Computed values

Formula  Symmetry  Case  Functional  Remark  Heat of formation [eV atom⁻¹]  experiment
Cu2C2N2SeS  #6  1/1 SL  LDA  doubtful: it includes the strain energy of another functional's geometry  0.2  -
Mg2Mn3O8  P63mc  -  r2SCAN  -  -2.3  -
MgPd3O6  #65  -  r2SCAN  -  -1.1  -
Pd4Cu  I4/mmm  -  r2SCAN  -  0.0  -
WRhIr4  Cmmm  -  r2SCAN  -  -0.2  -
CsH4F5  I41/a  -  r2SCAN  -  -2.0  -
LaScO3  R-3  -  r2SCAN+D3(BJ)  -  -3.7  -
BaLaNi2As2  P-3m1  -  mBEEF  doubtful: it includes the strain energy of another functional's geometry  -1.0  -
Zr4PdLi  #123  -  optB88-vdW  -  -0.2  -
PtF4  #64  -  r2SCAN+rVV10  -  -1.4  PtF4 (Fdd2): formation enthalpy -681.2 kJ/mol (at 298 K, by solution calorimetry)
Ag3AsSSe3  #8  -  r2SCAN  doubtful: it includes the strain energy of another functional's geometry  -0.1  -
SrCuAgSn2  #119  -  r2SCAN  -  -0.3  -